First-principles data

## trilead tetraoxide (space group Pbam), at 300 kelvin
r²SCAN results
a-axis phonon thermal conductivity κph: 1.5 W/mK
lattice thermal conductivity along the b axis: 1.4 W/mK
LTC along the c-axis: 3.0 W/mK

## W5Ag2 (space group C2/m), (1 1 0) slab, 13.1 Å thick film
HISS results
remark: doubtful: it includes the strain energy of another functional's geometry
surface energy γ: 3.1 J/m2

## CsPuF5 (space group C2/c)
r²SCAN results
Pu-site μ_spin magnitude (incl. SOC): 3.30 μB
total spin moment (SOC included): 3.85 μB per formula unit

## Bi2Se2S (space group R-3m)
r2SCAN + spin-orbit coupling results
remark: The undoped crystal's own electrons and holes change the coefficient by 10 μV/K or more up to 10¹⁸ per cm³ at 300 K, up to 10¹⁹ at 600 K and up to 10²⁰ at 900 K, and the second set's often at heavier doping and lower temperature too. Those values, of which some even have their sign reversed, hang on the gap, and on giving electrons and holes the same relaxation time. r2SCAN usually makes a gap too narrow. HSE06 gives these bands a gap of 0.13 eV
σaa/τ at zero doping and T = 600 K: 0.97 ×10¹⁸ per Ω m s
σaa/τ at zero doping and T = 900 K: 2.7 ×10¹⁸ per Ω m s
ratio of c-axis electrical conductivity to relaxation time at 600 K without doping: 0.34 ×10¹⁸ per Ω m s
ratio of c-axis electrical conductivity to relaxation time at 900 K without doping: 0.80 ×10¹⁸ per Ω m s

## YZnAl2 (space group Cmcm)
r²SCAN results
Im ε_inter at ħω = 3 eV: 21
Im ε_inter at ħω = 5 eV: 6.7

## rhombohedral elemental antimony (space group R-3m)
OFR2 results
elastic tensor component C33: 53.3 GPa
elastic tensor component C44: 38.7 GPa
elastic tensor component C66: 38.3 GPa
measured: C33 45 GPa (single crystal, 295 K), C44 39.3 GPa (single crystal, 295 K), C66 34.2 GPa (single crystal, ultrasonic pulse echo)

## La3CrN5 (space group I4/mcm)
r²SCAN results
B/G ratio: 1.93
longitudinal wave speed cL: 5.95 km s⁻¹
transverse sound velocity: 3.29 km s⁻¹
Debye velocity: 3.67 km s⁻¹
T_Debye: 445 K
minimum lattice thermal conductivity κ_min: 1.2 W/mK

## TiFeRh4Zn2 (space group P4/mmm)
r²SCAN results
Im ε_inter at ħω = 0.5 eV: 22
Im ε_inter at ħω = 0.75 eV: 30
Im ε_inter at ħω = 1 eV: 41
Im ε_inter at ħω = 1.25 eV: 37
Im ε_inter at ħω = 1.5 eV: 32
Im ε_inter at ħω = 2 eV: 28

## RbAuF6 (space group R-3m), using the CsAuF6 cell parameters
LDA results
lowest optical-branch frequency at the BZ center (negative for an imaginary mode): -49.98 cm-1

## Fe(C4H4N8)(SCN)2·2H2O (space group P-1), p-type conduction
r2SCAN + spin-orbit coupling results
remark: The undoped crystal's own electrons and holes change the coefficient by 10 μV/K or more up to 10¹⁹ per cm³ at 600 K and up to 10²⁰ at 900 K, and the second set's often at heavier doping and lower temperature too. Those values hang on the gap, and on giving electrons and holes the same relaxation time. r2SCAN usually makes a gap too narrow; The holes are so heavy that they may hop rather than move in bands, which the calculation assumes
Seebeck coefficient at 900 K and a carrier concentration of 1e+19 cm⁻³: 47 μV/K
Seebeck coefficient at 900 K and a carrier concentration of 1e+20 cm⁻³: 291 μV/K
Seebeck coefficient at 900 K and a carrier concentration of 1e+21 cm⁻³: 189 μV/K

## TlPd3O4 (space group Fm-3m), electrons
r2SCAN + spin-orbit coupling results
remark: The undoped crystal's own electrons and holes change the coefficient by 10 μV/K or more up to 10¹⁸ per cm³ at 900 K, and the second set's often at heavier doping and lower temperature too. Those values hang on the gap, and on giving electrons and holes the same relaxation time. r2SCAN usually makes a gap too narrow. HSE06 gives these bands a gap of 1.96 eV
Seebeck coefficient at 600 K and a carrier concentration of 1e+18 cm⁻³: -676 μV/K
Seebeck coefficient at 600 K and a carrier concentration of 1e+19 cm⁻³: -480 μV/K
Seebeck coefficient at 600 K and a carrier concentration of 1e+20 cm⁻³: -302 μV/K
Seebeck coefficient at 600 K and a carrier concentration of 1e+21 cm⁻³: -191 μV/K

## Sr2MgIr4Sn3 (space group P-4m2)
r²SCAN results
bulk elastic modulus: 110 GPa

## InAsSb (Sb content 11.1%) (space group F-43m), random solid solution
r2SCAN+rVV10 results
mean nearest-neighbour In–As distance: 2.64 Å
mean nearest-neighbour In–Sb distance: 2.78 Å

## V6Mo5Rh (space group Immm)
r²SCAN results
Im ε_inter at ħω = 3 eV: 25
Im ε_inter at ħω = 5 eV: 13

## Y3CSb (space group Cmmm)
r²SCAN results
plasma energy ħω_p: 2.81 eV
rms Fermi velocity ⟨v_F²⟩^(1/2): 3.93 ×10⁵ m/s
figure of merit ρ0λ: 25.5 ×10⁻¹⁶ Ω m²
lowest free-carrier plasma energy: 2.44 eV
Drude plasma energy (maximum over directions): 3.07 eV
ρλ along the most favorable axis: 21.9 ×10⁻¹⁶ Ω m²

## Cd3Mg2STe4 (space group R3m)
r²SCAN results
electron band mass: 0.16 m₀

## Ag8Au2Sn (space group C2/m)
r²SCAN results
L* (CIELAB colour): 91
a*: -2
color parameter b*: 10
chroma (C*ab): 11

## B11 TiCu, biaxially strained by +1.2% in the (100) plane
r²SCAN results
lowest optical-branch frequency at the BZ center (negative for an imaginary mode): 177.3 cm-1

## Cu2RhCl6 (space group P-1)
r2SCAN+rVV10 results
magnetization: 0.063 T
spin polarization at EF: -100 %

## Mg6Se5S (space group C2/m)
r²SCAN results
density: 3.98 g/cm^3
formation energy ΔEcp relative to the most competing phases: 18 meV per atom
cohesive energy (E_coh): 3.65 eV atom⁻¹

## magnesium orthogermanate (space group Imma)
r²SCAN results
one-dimensional rms displacement of Mg atoms at 298 K: 0.068 Å
one-dimensional rms displacement of Ge atoms at 298 K: 0.057 Å
one-dimensional rms displacement of O atoms at 298 K: 0.067 Å

## RbTlHg2F8 (space group P2/m)
r²SCAN results
electron band mass: 0.70 m₀

## C10Br8 (space group P2_1/c)
rVV10 results
bulk elastic modulus: 14 GPa

## C12H22Br2 (space group C2/c)
r2SCAN+rVV10 results
E_above_hull: 82 meV per atom
cohesive energy (E_coh): 4.21 eV atom⁻¹
density: 1.76 g/cm^3

## Ge3N4 (space group P31c)
r²SCAN results
net magnetic moment μ: 0.0 μB/atom

## Na2IrH2F8 (space group C2/m)
r²SCAN results
net magnetic moment μ: 0.1 μB/atom

## Cd2SnSiAs4 (space group I-4), Al_Sn
r2SCAN+rVV10 with HSE06 band edges results
(0/−) level relative to the valence band maximum: 0.02 eV
(0/−) level's depth below the conduction band minimum: 0.90 eV

## Ag5GaAs (space group P4/mmm)
HSE results
computed energy band gap: 0.0 eV

## AlGeP (space group P3m1), (11-20) slab, 5.9 Å thick film
LDA results
computed energy band gap: 0.0 eV

## BaLaCuO2(BO3) (space group P4bm), (1 1 3) slab
r²SCAN results
remark: may be polar
surface energy γ: 1.1 J/m2

## Ta3N5(001) grown on SnO2(100)
r2SCAN+rVV10 with HSE06 band edges results
valence band offset (Ta3N5 relative to SnO2): 2.71 eV
conduction band offset (Ta3N5 relative to SnO2): 2.09 eV

## TbAs(100) grown on LaGa2(10-11)
r2SCAN+rVV10 results
ideal work of separation: 1.36 J/m2
shortest interfacial contact distance: 2.57 Å
Φ(TbAs) − Φ(LaGa2): 0.27 eV